Computed values

BaZnGa in C2/m was studied in r2SCAN, where its average volume of barium atoms by Bader partitioning equals 30.1 Å3, its average volume of zinc atoms by Bader partitioning equals 25.4 Å3 and its average volume of gallium atoms by Bader partitioning equals 26.1 Å3.

Hf6ZrIn in Amm2 was studied in r2SCAN, where its ε″ (interband, 0.5 eV) equals 80, its ε″ (interband, 0.75 eV) equals 60, its ε″ (interband, 1 eV) equals 51, its ε″ (interband, 1.25 eV) equals 38, its ε″ (interband, 1.5 eV) equals 26 and its ε″ (interband, 2 eV) equals 24.

CuIrF6 in P-1 was studied in r2SCAN (remark: may be too low, without LO-TO splitting), where its largest phonon frequency in the Brillouin zone equals 601 cm^-1.

2H-tin disulfide in P-3m1 was studied in BEEF-vdW, where its volume per atom equals 25.6 Å^3/atom.

Within r2SCAN+rVV10, PSI in P212121 is found to have a conduction-band effective mass along a of 1.3 m_e, an electron m* (∥ c) of 1.6 m_e and an electron effective mass me* along the b direction of 11 m_e.

InScSeTe2 in R-3m was studied in LDA (remark: doubtful: it includes the strain energy of another functional's geometry), where its ΔEf equals -0.77 eV/atom.

Ca3PbS4 in Pmmm was studied in r2SCAN, where its hull distance equals 17 meV/atom, its E_coh equals 4.61 eV/atom, its theoretical density equals 3.92 g/cm³ and its formation energy with SOC equals -1.963 eV/atom.

Within r2SCAN, Lu6Cu23 in Fm-3m is found to have a bulk modulus of 118 GPa.

MgHf in R-3m was studied in r2SCAN, where its ε″ (interband, 3 eV) equals 13 and its ε″ (interband, 5 eV) equals 5.3.

cadmium aluminum selenide (CdAl2Se4) in Fd-3m was studied in r2SCAN+rVV10, where its volume per atom equals 22.7 Å^3/atom. When CdAl2Se4 (I-4) is measured, the volume is 25.20 Å³/atom (diffraction).

MgZnSi2O6 in I222 was studied in r2SCAN+D3(BJ)-ATM (remark: doubtful: it includes the strain energy of another functional's geometry), where its ΔEf equals -2.74 eV/atom.

Nb3V in Fm-3m was studied in r2SCAN+SOC, where its MAE/V equals -0.086 MJ/m³ and its magnetocrystalline energy equals -0.037 meV per magnetic atom.